Simulation summary

## CoNiGeO4 in Imma, #74
r2SCAN+U results
magnetization M: 0.00 μB/atom

## AlPbMn2 in P4/mmm, #123
PBEsol+SOC results
remark: doubtful: the cells may differ in a second way, such as a distortion that only some of them made, so their differences needn't come from the stated change
magnetization M: 1.48 μB/atom

## VNbO4 in P21/c, #14
r2SCAN+U results
magnetization M: 0.00 μB/atom

## Sn5As6 in R-3m, #166
r2SCAN results
magnetization M: 0.00 μB/atom

## Mn2GeBr6 in C2/m, #12, free-standing 2D crystal, number of layers: 2
rVV10 results
magnetization M: 1.11 μB/atom

## YTi2N2 in Immm
r2SCAN results
magnetization M: 0.00 μB/atom

## Cr3GaS6 in I41/amd, #141
r2SCAN results
magnetization M: 0.00 μB/atom

## Y16Mg3Rh4Al in R3m
r2SCAN results
magnetization M: 0.10 μB/atom

## MnCoO3 in R-3, #148
r2SCAN+U results
magnetization M: 0.00 μB/atom
measured: saturation moment per atom 0.144 μB (ilmenite, extrapolated to 0 K and infinite field)

## NiAgPd2Au2 in P3m1
r2SCAN results
magnetization M: 0.15 μB/atom

## Pu2NiBaS4 in Cmcm, #63
r2SCAN results
magnetization M: 0.00 μB/atom

## W3O8 in Pbam, #55
r2SCAN results
magnetization M: 0.00 μB/atom

## MnCr2S4 (manganese thiochromite) in C2/m, #12
r2SCAN results
magnetization M: 0.00 μB/atom
measured: MnCr2S4 (Fd-3m): saturation moment per atom 0.1757 μB (single crystal, 1.8 K, SQUID magnetometry)

## Be2ZnS3 in Imm2, #44
r2SCAN results
magnetization M: 0.00 μB/atom

## ScLa3Ge3 in Pbam, #55
r2SCAN results
remark: the magnetic order is undecided
magnetization M: 0.10 μB/atom

## Ru2CoNi2Al3 in R3m, +3% uniaxial strain along [1-100], other dimensions held
HSE06 results
remark: doubtful: the cells may be in different spin or electronic states, so their differences needn't come from the stated change
magnetization M: 0.42 μB/atom

## IrCoNb2Zr2Si4 in C222, #21
HSE06 results
magnetization M: 0.34 μB/atom

## CoNa4Br6 in Cc, #9
r2SCAN+U+rVV10 results
magnetization M: 0.00 μB/atom

## UCr2Na3Se6 in C2/m, #12
r2SCAN results
magnetization M: 0.75 μB/atom

## FeGeAl in I4mm
PBEsol results
magnetization M: 0.33 μB/atom

## Mn2CaGe2 in Fmmm, #69
HSE06 results
magnetization M: 1.68 μB/atom

## Sc3O5 in P1
r2SCAN results
remark: the magnetic order is undecided
magnetization M: 0.03 μB/atom

## NbEuSr2O6 in P21/c, #14
r2SCAN results
magnetization M: 0.60 μB/atom

## GaRu4Mn2Ge in R-3m, #166
r2SCAN results
magnetization M: 0.00 μB/atom

## PtFe2Mn in I4/mmm, #139
HSE12s results
remark: not the ground state
magnetization M: 2.68 μB/atom

## FeCoGe2 in P21
r2SCAN results
magnetization M: 0.00 μB/atom

## NiMnIn2O6 in P21/c
r2SCAN+U results
magnetization M: 0.50 μB/atom

## VRh in P4/mmm
r2SCAN results
magnetization M: 0.00 μB/atom

## AuSbO2 in P1, #1
r2SCAN+rVV10 results
magnetization M: 0.00 μB/atom

## RuP3 in C2/c, #15
r2SCAN+rVV10 results
magnetization M: 0.00 μB/atom

## In3SrBa5 in P63/mcm, #193
r2SCAN results
magnetization M: 0.00 μB/atom

## FeCoNi2 in I4/mmm, +2.4% biaxial strain in the (001) plane, other dimensions held
r2SCAN results
magnetization M: 1.51 μB/atom